Simulation summary

- LuNaF<sub>4</sub> (I4<sub>1</sub>/amd): PBEsol, quasi-harmonic to first order, at constant pressure heat capacity at constant pressure at 300 K by PBEsol 137.4 J/(mol K)
- CdCu<sub>2</sub>GeO<sub>4</sub> (C222), element: Cu: r2SCAN, harmonic (remark: relaxed again to a b axis 10% shorter than its try's) ratio of the lowest phonon gap's upper edge to its lower (1 if there is no gap) by r2SCAN 1.37, zero-point energy by r2SCAN 60.2 meV per atom, vibrational entropy at 298 K by r2SCAN 214.4 J/(mol K), mean frequency of Cu's vibrations by r2SCAN 161 cm⁻¹, mean force constant of Cu by r2SCAN 176 N/m
- Al3P2N (Cmc21): PBEsol mean electronic relative permittivity 8.146, mean linear thermal expansion coefficient at 300 K 2.956 10⁻⁶/K, mean Grüneisen parameter at 300 K 0.519, heat capacity at constant pressure at 300 K 115.44 J/(mol K), entropy at 298.15 K 107.88 J/(mol K), long-wavelength refractive index (mean over directions) 2.854
- L10 CuAu (P4/mmm), external pressure of 6 GPa: PBEsol lowest optical phonon at the zone centre (negative if imaginary) 165.7 cm⁻¹, mean linear thermal expansion coefficient at 300 K 11.42 10⁻⁶/K, mean Grüneisen parameter at 300 K 2.378, heat capacity at constant pressure at 300 K 49.48 J/(mol K), entropy at 298.15 K 76.72 J/(mol K); vs experiment: Cu0.5Au0.5 (alloy, Fm-3m) at ambient pressure: heat capacity = 24.66 J/(mol K) (298.15 K, isothermal calorimetry), standard entropy = 41.36 J/(mol K) (298.15 K, calorimetry 20-298 K); CuAu (ordered, face-centred tetragonal, P4/mmm) at ambient pressure: linear thermal expansion coefficient = 13.3 10⁻⁶/K (293 K)
- CrZnLiF<sub>6</sub> (P4<sub>2</sub>nm): harmonic phonons (r2SCAN+U, with PBEsol+U's Born charges) ratio of the lowest phonon gap's upper edge to its lower (1 if there is no gap) by r2SCAN+U 1, zero-point energy by r2SCAN+U 56.8 meV per atom, vibrational entropy at 298 K by r2SCAN+U 189.9 J/(mol K), harmonic heat capacity at 298 K by r2SCAN+U 183.6 J/(mol K)
- Zn2AlSbN4 (Pc): PBEsol, harmonic, at constant volume harmonic heat capacity at 298 K by PBEsol 144.0 J/(mol K)
- BaSiN<sub>2</sub> (Cmce): PBEsol, harmonic ratio of the lowest phonon gap's upper edge to its lower (1 if there is no gap) by PBEsol 1.11, zero-point energy by PBEsol 77.3 meV per atom, vibrational entropy at 298 K by PBEsol 80.8 J/(mol K)
- MgKSb (P4/nmm): PET-OMAD-S (machine-learned potential) mean linear thermal expansion coefficient at 300 K 26.03 10⁻⁶/K, mean Grüneisen parameter at 300 K 1.393, heat capacity at constant pressure at 300 K 74.25 J/(mol K), entropy at 298.15 K 119.49 J/(mol K)
- zinc blende AlP: PBEsol mean linear thermal expansion coefficient at 300 K 2.877 10⁻⁶/K, mean Grüneisen parameter at 300 K 0.449, heat capacity at constant pressure at 300 K 41.32 J/(mol K), entropy at 298.15 K 42.48 J/(mol K); vs experiment: linear thermal expansion coefficient = 4.5 10⁻⁶/K (300 K), heat capacity = 10 cal/(mol K) (298 K), standard entropy = 11.3 cal/(mol K) (298 K)
- ordered Sc<sub>0.5</sub>Al<sub>0.5</sub>N (C2/m): LDA mean linear thermal expansion coefficient at 300 K 5.458 10⁻⁶/K, mean Grüneisen parameter at 300 K 1.258, heat capacity at constant pressure at 300 K 34.54 J/(mol K), entropy at 298.15 K 25.92 J/(mol K)
- ordered Sc<sub>0.5</sub>Ga<sub>0.5</sub>N (R-3m): PET-OMAD-S (machine-learned potential) lowest optical phonon at the zone centre (negative if imaginary) 147.0 cm⁻¹, mean linear thermal expansion coefficient at 300 K 9.118 10⁻⁶/K, thermal expansion coefficient across the c axis at 300 K 9.956 10⁻⁶/K, thermal expansion coefficient along the c axis at 300 K 7.443 10⁻⁶/K, mean Grüneisen parameter at 300 K 1.903, heat capacity at constant pressure at 300 K 39.44 J/(mol K)
- ordered GaAs<sub>0.75</sub>Sb<sub>0.25</sub> (P3m1): PET-OMAD-S (machine-learned potential) lowest optical phonon at the zone centre (negative if imaginary) 38.69 cm⁻¹, mean linear thermal expansion coefficient at 300 K 5.584 10⁻⁶/K, thermal expansion coefficient across the c axis at 300 K 3.930 10⁻⁶/K, thermal expansion coefficient along the c axis at 300 K 8.893 10⁻⁶/K, mean Grüneisen parameter at 300 K 0.603, heat capacity at constant pressure at 300 K 47.16 J/(mol K)
- TcBe<sub>2</sub>N<sub>3</sub> (P6<sub>3</sub>/mmc): PBEsol, quasi-harmonic to first order, at constant pressure, with the electrons' part, if any heat capacity at constant pressure at 300 K by PBEsol 85.2 J/(mol K)
- Na3VSeS3 (Cc): a learned potential, harmonic, on a structure that the potential relaxed and DFT didn't ratio of the lowest phonon gap's upper edge to its lower (1 if there is no gap) by a learned potential 1.47, zero-point energy by a learned potential 34.0 meV per atom, vibrational entropy at 298 K by a learned potential 272.8 J/(mol K)
- Rh<sub>6</sub>LiB<sub>4</sub> (P-6m2): a learned potential, harmonic, at constant volume, on a structure that the potential relaxed and DFT didn't harmonic heat capacity at 298 K by a learned potential 232 J/(mol K)
- KBi4 (F-43m), element: K: a learned potential, harmonic, at constant volume, on a structure that the potential relaxed and DFT didn't harmonic heat capacity at 298 K by a learned potential 123.5 J/(mol K)
- Be (P6<sub>3</sub>/mmc): PBEsol lowest optical phonon at the zone centre (negative if imaginary) 471.0 cm⁻¹, mean linear thermal expansion coefficient at 300 K 10.07 10⁻⁶/K, thermal expansion coefficient across the c axis at 300 K 11.39 10⁻⁶/K, thermal expansion coefficient along the c axis at 300 K 7.437 10⁻⁶/K, mean Grüneisen parameter at 300 K 1.137, heat capacity at constant pressure at 300 K 15.71 J/(mol K); vs experiment: linear thermal expansion coefficient = 12.3 10⁻⁶/K (273 to 373 K), linear thermal expansion coefficient = 11.7 10⁻⁶/K (in the basal plane, 273 to 293 K), linear thermal expansion coefficient = 11 10⁻⁶/K (along c, 291 to 593 K, X-ray diffraction), Grüneisen parameter = 1.16, heat capacity = 16 J/(mol K) (273 to 373 K, mean over range)
- wurtzite ZnTe (P6<sub>3</sub>mc), external pressure of 4.5 GPa: PET-OMAD-S (machine-learned potential) lowest optical phonon at the zone centre (negative if imaginary) 33.93 cm⁻¹, mean linear thermal expansion coefficient at 300 K 3.524 10⁻⁶/K, thermal expansion coefficient across the c axis at 300 K 3.337 10⁻⁶/K, thermal expansion coefficient along the c axis at 300 K 3.897 10⁻⁶/K, mean Grüneisen parameter at 300 K 0.485, heat capacity at constant pressure at 300 K 47.62 J/(mol K); vs experiment: ZnTe (F-43m) at ambient pressure: linear thermal expansion coefficient = 8.2 10⁻⁶/K (300 K); ZnTe (cubic, F-43m) at ambient pressure: linear thermal expansion coefficient = 8.19 10⁻⁶/K (283 K); ZnTe (sphalerite, F-43m) at ambient pressure: linear thermal expansion coefficient = 8.19 10⁻⁶/K (300 K), heat capacity = 51 J/(mol K) (298 K); ZnTe (zincblende, F-43m) at ambient pressure: Grüneisen parameter = 0.07 (low-temperature limit, from thermal expansion)
- AlIn<sub>2</sub>P<sub>3</sub> (I-4m2): PET-OMAD-S (machine-learned potential) lowest optical phonon at the zone centre (negative if imaginary) 63.63 cm⁻¹, mean linear thermal expansion coefficient at 300 K 3.766 10⁻⁶/K, mean Grüneisen parameter at 300 K 0.518, heat capacity at constant pressure at 300 K 132.54 J/(mol K), entropy at 298.15 K 172.92 J/(mol K)
- L12 Ir<sub>3</sub>Hf: PET-OMAD-S (machine-learned potential) lowest optical phonon at the zone centre (negative if imaginary) 131.0 cm⁻¹, mean linear thermal expansion coefficient at 300 K 7.306 10⁻⁶/K, mean Grüneisen parameter at 300 K 2.261, heat capacity at constant pressure at 300 K 97.56 J/(mol K), entropy at 298.15 K 146.48 J/(mol K)
- AlYCaO<sub>4</sub> (C2/m): r2SCAN, harmonic, at constant volume harmonic heat capacity at 298 K by r2SCAN 132.3 J/(mol K)
- SrScO<sub>4</sub>B (Pnma): r2SCAN, harmonic ratio of the lowest phonon gap's upper edge to its lower (1 if there is no gap) by r2SCAN 1.04, zero-point energy by r2SCAN 83.7 meV per atom, vibrational entropy at 298 K by r2SCAN 122.5 J/(mol K)
- alpha-KHF2 (I4/mcm): PBEsol lowest optical phonon at the zone centre (negative if imaginary) 103.0 cm⁻¹, mean linear thermal expansion coefficient at 300 K 47.63 10⁻⁶/K, thermal expansion coefficient across the c axis at 300 K 41.90 10⁻⁶/K, thermal expansion coefficient along the c axis at 300 K 59.08 10⁻⁶/K, mean Grüneisen parameter at 300 K 1.892, heat capacity at constant pressure at 300 K 75.68 J/(mol K); vs experiment: heat capacity = 18.37 cal/(mol K) (298 K)
- InBAs<sub>2</sub> (P-4m2): PBEsol lowest optical phonon at the zone centre (negative if imaginary) 69.05 cm⁻¹, mean linear thermal expansion coefficient at 300 K 5.571 10⁻⁶/K, mean Grüneisen parameter at 300 K 0.759, heat capacity at constant pressure at 300 K 87.64 J/(mol K), entropy at 298.15 K 117.00 J/(mol K)
- D022 TaNi3 (I4/mmm): PBEsol entropy at 298.15 K 119.28 J/(mol K)
- AlB2-type ScB<sub>2</sub>: PBEsol with the coupling to phonons Sommerfeld coefficient γ 2.97 mJ/(mol K²); vs experiment: Sommerfeld coefficient = 2.199 mJ/(mol K²)
- Cd<sub>2</sub>SrAs<sub>2</sub> (P-3m1): PBEsol lowest optical phonon at the zone centre (negative if imaginary) 61.62 cm⁻¹, mean linear thermal expansion coefficient at 300 K 14.65 10⁻⁶/K, thermal expansion coefficient across the c axis at 300 K 12.10 10⁻⁶/K, thermal expansion coefficient along the c axis at 300 K 19.74 10⁻⁶/K, mean Grüneisen parameter at 300 K 1.458, heat capacity at constant pressure at 300 K 123.25 J/(mol K)
- CdCsAs (P6<sub>3</sub>/mmc), element: Cs: PBEsol, harmonic ratio of the lowest phonon gap's upper edge to its lower (1 if there is no gap) by PBEsol 1.37, zero-point energy by PBEsol 16.8 meV per atom, vibrational entropy at 298 K by PBEsol 152.1 J/(mol K), mean frequency of Cs's vibrations by PBEsol 51 cm⁻¹, mean force constant of Cs by PBEsol 22 N/m, root-mean-square displacement of Cs along one axis at 0 K by PBEsol 0.0521 Å
- Be<sub>55</sub>Au (P-6), element: Au: r2SCAN, harmonic ratio of the lowest phonon gap's upper edge to its lower (1 if there is no gap) by r2SCAN 1, zero-point energy by r2SCAN 92.6 meV per atom, vibrational entropy at 298 K by r2SCAN 538 J/(mol K), mean frequency of Au's vibrations by r2SCAN 126 cm⁻¹, mean force constant of Au by r2SCAN 252 N/m, root-mean-square displacement of Au along one axis at 0 K by r2SCAN 0.0276 Å
- gamma-MoC (P-6m2): PET-OMAD-S (machine-learned potential) entropy at 298.15 K 28.24 J/(mol K); vs experiment: MoC (phase not stated): standard entropy = 36.67 J/(mol K) (298 K)
- ScCrF6 (Imma): PET-OMat, harmonic (on a structure that the potential relaxed and DFT didn't) ratio of the lowest phonon gap's upper edge to its lower (1 if there is no gap) by a learned potential 1, zero-point energy by a learned potential 54.7 meV per atom, vibrational entropy at 298 K by a learned potential 184.8 J/(mol K), harmonic heat capacity at 298 K by a learned potential 164.8 J/(mol K)
- Ag<sub>3</sub>NaCl<sub>4</sub> (Pm-3m): PET-OMAD-S (machine-learned potential) mean linear thermal expansion coefficient at 300 K 23.47 10⁻⁶/K, mean Grüneisen parameter at 300 K 1.722, heat capacity at constant pressure at 300 K 200.88 J/(mol K), entropy at 298.15 K 359.84 J/(mol K)